Mg2GeO4 [Fd-3m], pH: 7 / a Pourbaix diagram (r²SCAN, with tabulated energies of ions and oxides) / Pourbaix decomposition energy at pH 7 and 1.23 V: 0.14 eV/atom / fraction of atoms, not counting oxygen and hydrogen, that pass into solution or the gas phase at pH 7 and a potential of 1.23 V: 100 % / volume of oxygen-bearing solid decomposition products relative to the original volume at 1.23 V and pH 7: 0.0
SiO2 [I-42d], pH: 7 / a Pourbaix diagram (r²SCAN, with tabulated energies of ions and oxides) / Pourbaix decomposition energy at pH 7 and 1.23 V: 0.05 eV/atom / fraction of atoms, not counting oxygen and hydrogen, that pass into solution or the gas phase at pH 7 and a potential of 1.23 V: 100 % / volume of oxygen-bearing solid decomposition products relative to the original volume at 1.23 V and pH 7: 0.0
Bi2InNbO7 [Imma], pH: 7 / a Pourbaix diagram (r²SCAN, with tabulated energies of ions and oxides) / Pourbaix decomposition energy at pH 7 and 1.23 V: 0.07 eV/atom / fraction of atoms, not counting oxygen and hydrogen, that pass into solution or the gas phase at pH 7 and a potential of 1.23 V: 0.00 % / volume of oxygen-bearing solid decomposition products relative to the original volume at 1.23 V and pH 7: 1.2
orthorhombic MnGeN2, pH: 7 / a Pourbaix diagram (r²SCAN, with tabulated energies of ions and oxides) / Pourbaix decomposition energy at pH 7 and 1.23 V: 2.67 eV/atom / fraction of atoms, not counting oxygen and hydrogen, that pass into solution or the gas phase at pH 7 and a potential of 1.23 V: 75 % / volume of oxygen-bearing solid decomposition products relative to the original volume at 1.23 V and pH 7: 0.6
NdAlO3 [R-3c], pH: 7 / a Pourbaix diagram (r²SCAN, with tabulated energies of ions and oxides) / Pourbaix decomposition energy at pH 7 and 1.23 V: 0.06 eV/atom / fraction of atoms, not counting oxygen and hydrogen, that pass into solution or the gas phase at pH 7 and a potential of 1.23 V: 50 %
Ca2Hf7O16 [R-3], pH: 7 / a Pourbaix diagram (r²SCAN, with tabulated energies of ions and oxides) / Pourbaix decomposition energy at pH 7 and 1.23 V: 0.09 eV/atom / fraction of atoms, not counting oxygen and hydrogen, that pass into solution or the gas phase at pH 7 and a potential of 1.23 V: 22 % / volume of oxygen-bearing solid decomposition products relative to the original volume at 1.23 V and pH 7: 0.8